6H-SiC(000$\bar{1}$)–YIn$_{3}$ interface by r²SCAN with HSE06 band edges (remark: this method failed its lab check) → n-type SBH 2.59 eV, p-type SBH 0.32 eV
K2SnBr6 in P4/mnc, (100) surface, ending in half a plane of Br over half a plane of Br and K2SnBr2 by r²SCAN+rVV10 → specific surface energy 0.18 J m-2
PuCoC2 in Amm2 by r2SCAN meta-GGA → Pu-6d N(E$_{F}$) per eV per Pu atom 0.13, Pu-5f N(E$_{F}$) per eV per Pu atom 0.82, Co-3d N(E$_{F}$) per eV per Co atom 0.22, C-2p N(E$_{F}$) per eV per C atom 0.040
RbK2PaI8 in P2/m by r²SCAN+rVV10 → Rb 4p electron count per atom (filled states) 6.0, normalized first moment of the occupied Rb 4p projected density of states about the VBM -10.56 eV, K 3p electron count per atom (filled states) 6.0, normalized first moment of the occupied K 3p projected density of states about the VBM -13.34 eV, Pa 6d electron count per atom (filled states) 2.8, Pa 5f electron count per atom (filled states) 1.7
B-N glass (24 at.% N, balance B, ρ = 2.393 g/cm³) by r²SCAN+rVV10 (remark: a learned potential made the glass) → pressure -4.4 GPa
Cs$_{3}$SeO$_{4}$F in P$\bar{4}$3m by SevenNet-0 (machine-learned potential) (remark: without LO-TO splitting) → ω$_{max}$(Γ) 785 cm^-1
ErMoO$_{4}$Cl in C2/m, O vacancy, most favourable growth environment for this defect, position 4i, (x, y, z) = (0.46, 0, 0.2) by r²SCAN with HSE06 band edges (remark: further charges may be stable) → ΔH$_{f}$ (E$_{F}$ = E$_{VBM}$ + E$_{g}$/2) 1.21 eV
Ba$_{3}$AsN in P6$_{3}$/mmc by r²SCAN+SOC (remark: The undoped crystal's own electrons and holes change the coefficient by 10 μV/K or more up to 10¹⁸ per cm³ at 900 K, and the second set's often at heavier doping and lower temperature too. Those values hang on the gap, and on giving electrons and holes the same relaxation time. r2SCAN usually makes a gap too narrow. HSE06 gives these bands a gap of 1.40 eV) → intrinsic electrical conductivity divided by the relaxation time at 600 K 0.00014 ×10¹⁸ per Ω m s, intrinsic electrical conductivity divided by the relaxation time at 900 K 0.0079 ×10¹⁸ per Ω m s
Ti4MoNi in P4/mmm by DFT (PBEsol) → average DOS within approximately ±0.4 eV of the Fermi level 1.350 states/eV per atom
FrEuI$_{3}$ in Cmcm by r²SCAN+rVV10 → volume 46.4 Å³/atom
CoSbF$_{6}$ in P$\bar{1}$ by r²SCAN+U+rVV10 → ΔE$_{f}$ -2.38 eV/atom
MnGa(001)/CoAl$_{2}$O$_{4}$(100) by r²SCAN+rVV10 → shortest interatomic distance across the interface 2.01 Å
CaMnO$_{2}$ in Fd$\bar{3}$m by HSE06 hybrid DFT → calculated band gap 3.90 eV
Ni$_{2}$TiIn in Fm$\bar{3}$m by revPBE+D3 → a-axis length 6.019 Å; vs experimental value: a = 6.098 Å (X-ray diffraction)
RbKCuP in P2$_{1}$/m by DFT (PBEsol) → CBM effective mass 0.38 m0
NbWPd$_{6}$ in Pmm2 by r2SCAN meta-GGA → calculated band gap 0.00 eV
Ag$_{2}$MgSiO$_{4}$ in I$\bar{4}$, under an applied pressure of 2 GPa by PET-MAD-S 1.6 (machine-learned potential) → volume 12.8 Å³/atom
Sn$_{2}$GeSe$_{3}$ in Immm by r²SCAN+rVV10 → average Sn Bader charge 0.92 e, average Ge Bader charge 0.70 e, average Se Bader charge -0.85 e
PtSc$_{6}$S$_{4}$ in Cmcm by r2SCAN meta-GGA → worst-axis ρ$_{0λ}$ 37.1 ×10⁻¹⁶ Ω m²
Co$_{4}$NiAl$_{5}$ in P4/mmm by r2SCAN meta-GGA → d ln M/d ln V 3.12, bulk modulus B 178 GPa
SmHO in F$\bar{4}$3m by r2SCAN meta-GGA → crystal density 6.92 g/cc, energy relative to competing phases -41 meV per atom
Mo$_{2}$TeSe$_{3}$ in P3m1 by r²SCAN+rVV10 → stiffness coefficient c$_{11}$ 170 GPa, stiffness coefficient c$_{12}$ 40.9 GPa, stiffness coefficient c$_{13}$ 11.7 GPa, stiffness coefficient c$_{33}$ 48.6 GPa, stiffness coefficient c$_{44}$ 16.2 GPa, stiffness coefficient c$_{14}$ 0.1 GPa
Sr$_{2}$HgO$_{2}$Br$_{2}$ in C2/m by r2SCAN meta-GGA (remark: without LO-TO splitting) → ω$_{max}$(Γ) 591 cm^-1
Tb$_{2}$O$_{2}$Te in I4/mmm, mobile holes (h⁺) by HSE06 hybrid DFT → thermoelectric power (TEP) at 900 K with doping of 1e+18 per cubic centimetre 724 μV K⁻¹, thermoelectric power (TEP) at 900 K with doping of 1e+19 per cubic centimetre 526 μV K⁻¹, thermoelectric power (TEP) at 900 K with doping of 1e+20 per cubic centimetre 328 μV K⁻¹, thermoelectric power (TEP) at 900 K with doping of 1e+21 per cubic centimetre 139 μV K⁻¹
Sc4GeTe4 in C2/m by r²SCAN+rVV10 → one-dimensional rms displacement of Sc atoms at 298 K 0.091 Å, one-dimensional rms displacement of Ge atoms at 298 K 0.080 Å, one-dimensional rms displacement of Te atoms at 298 K 0.089 Å
VSbS$_{3}$ in Pnma by r²SCAN+rVV10 → modulus of elasticity in shear 29.3 GPa, Young's modulus E 71.3 GPa, Poisson's ratio 0.22, crystal density 4.34 g/cc, bulk modulus B 38.7 GPa, universal anisotropy index A^U 1.1
BaInI$_{3}$ in Pnma by an estimate of Ce³⁺'s light (PBEsol ΔSCF and a learned potential's force constants, scaled to measurement) → estimated photon energy of 5d → 4f emission from trivalent cerium 3.18 eV
Cs4PtO4 in I4/m, F substituting for O, 1 in 16 by r2SCAN meta-GGA → average DOS within approximately ±0.4 eV of the Fermi level 0.690 states/eV per atom
BaCu$_{2}$Ga in R$\bar{3}$m by HSE06 hybrid DFT (remark: doubtful: it includes the strain energy of another functional's geometry) → ΔE$_{f}$ -0.25 eV/atom
InW$_{4}$Se$_{8}$ in F$\bar{4}$3m by r2SCAN meta-GGA → average In Bader charge 1.11 e, average W Bader charge 1.12 e, average Se Bader charge -0.70 e
VMnFeCo in F-43m, (110) surface, 4.0 Å film by AM05 (remark: doubtful) → average DOS within approximately ±0.2 eV of the Fermi level 1.099 states/eV per atom, spin polarization ratio near the Fermi energy -47.21 %, largest atomic spin magnetic moment 3.116 μ_B
Tutton salt Tl$_{2}$Mn(SO$_{4}$)$_{2}$·6H$_{2}$O by r²SCAN+U+rVV10 → sulfur electric field gradient (V$_{zz}$) -0.88 ×10²¹ V/m², EFG asymmetry parameter η at the S site 0.54, magnitude of C$_{Q}$(S) 1.48 MHz, maximum sulfur nuclear quadrupole resonance (NQR) frequency 0.775 MHz